According to hybrid DFT (HSE06), Ti<sub>5</sub>MgS<sub>10</sub> (space group P-1, triclinic) has a calculated energy band gap of 0.00 eV.
According to r2SCANh, ScTi8Nb8Sb7O48 (space group P1) has a calculated energy band gap of 3.32 eV.
According to r2SCAN+rVV10, C6H16F2N4O2 (space group P1) has a calculated energy band gap of 5.56 eV.
According to hybrid DFT (HSE06), MgLi2SiSeS3 (space group Cm) has a calculated energy band gap of 3.97 eV.
According to DD-RSH-CAM with spin-orbit coupling, arsenolite (As4O6) (space group Fd-3m) has a calculated energy band gap of 6.96 eV. As measured, it has a band gap of 4.0 eV (senarmontite type).
According to HSE12s, ZrS (space group P-62m) has a calculated energy band gap of 0.00 eV. In experiments on ZrS (NaCl type, Fm-3m), the band gap is 0 eV (a metal, no gap).
At the vdW-DF3-opt1 level, the (11-20) face of ordered Mg<sub>0.25</sub>Cd<sub>0.5</sub>Zn<sub>0.25</sub>Se (space group P3m1, trigonal) (d<sub>slab</sub> = 10.5 Å) shows a calculated energy band gap of 1.58 eV.
According to evGW0@r2SCAN, bismuth dioxide (BiO<sub>2</sub>) (space group C2/c, monoclinic) has a calculated energy band gap of 2.47 eV. Measurements on it find an optical gap of 2.0 eV (at an unstated temperature).
At the DFT (LDA) level, CuNi<sub>2</sub> (space group P-3m1, trigonal) (+1.5% equibiaxial strain in (0001)) shows a calculated energy band gap of 0.00 eV.
According to GLLB-SC, Ba<sub>3</sub>P<sub>2</sub>O<sub>8</sub> (space group R-3m, rhombohedral) (+6.75% [1-100]/[11-20] shear strain) has a calculated energy band gap of 9.36 eV.
At the M06 level, ordered Si<sub>0.125</sub>Ge<sub>0.875</sub> (space group P-4m2, tetragonal) (-1.5% [001] uniaxial strain) shows a calculated energy band gap of 0.98 eV.
At the hybrid DFT (HSE06) level, α-quartz germanium dioxide shows a calculated energy band gap of 5.49 eV. Measurements on GeO2 (P3121) find a band gap of 6.6 eV (hexagonal, quartz type).
According to hybrid DFT (HSE06), Sc<sub>2</sub>Ni<sub>2</sub>O<sub>7</sub> (space group Fd-3m, cubic) has a calculated energy band gap of 2.00 eV.
At the hybrid DFT (HSE06) level, Al<sub>4</sub>Co<sub>3</sub>Pt (space group Im-3m, cubic) shows a calculated energy band gap of 0.00 eV.
According to r2SCAN+rVV10, Tl<sub>2</sub>Rb<sub>3</sub>I<sub>5</sub> (space group C2/m, monoclinic) has a calculated energy band gap of 3.40 eV.
At the DFT (LDA) level, LiPS (space group P21/m) shows a calculated energy band gap of 0.00 eV.
At the hybrid DFT (HSE06) level, Ti<sub>6</sub>Ca<sub>2</sub>O<sub>11</sub>N<sub>2</sub> (space group Cm, monoclinic) shows a calculated energy band gap of 3.69 eV.
At the hybrid DFT (HSE06) level, aluminum titanate (Al<sub>2</sub>TiO<sub>5</sub>) (space group Pnnm, orthorhombic) (+3% equibiaxial strain in (010)) shows a calculated energy band gap of 5.54 eV.
At the DFT (r2SCAN) level, magnesium germanide (Mg<sub>2</sub>Ge) (space group P6<sub>3</sub>/mmc, hexagonal) shows a calculated energy band gap of 0.00 eV. As measured, Mg2Ge (antifluorite, Fm-3m) has a band gap of 0.54 eV (298 K, indirect).
According to hybrid DFT (HSE06), GaCd<sub>2</sub>NaO<sub>4</sub> (space group I-42m, tetragonal) has a calculated energy band gap of 2.48 eV.
At the revM11 level, AuAgK<sub>2</sub>Rb<sub>2</sub>Sb<sub>2</sub> (space group Pm, monoclinic) shows a calculated energy band gap of 5.34 eV.
At the hybrid DFT (HSE06) level, GaAl2P3 (space group P3m1) (-2.4% uniaxial strain along [0001]) shows a calculated energy band gap of 2.06 eV.
According to hybrid DFT (HSE06), PtPdCo<sub>2</sub>Si<sub>2</sub> (space group P4mm, tetragonal) has a calculated energy band gap of 0.00 eV.
At the HISS level, rubidium chloride (RbCl) (space group R3m, rhombohedral) shows a calculated energy band gap of 6.66 eV. When RbCl (Fm-3m) is measured, the band gap is 8.3 eV.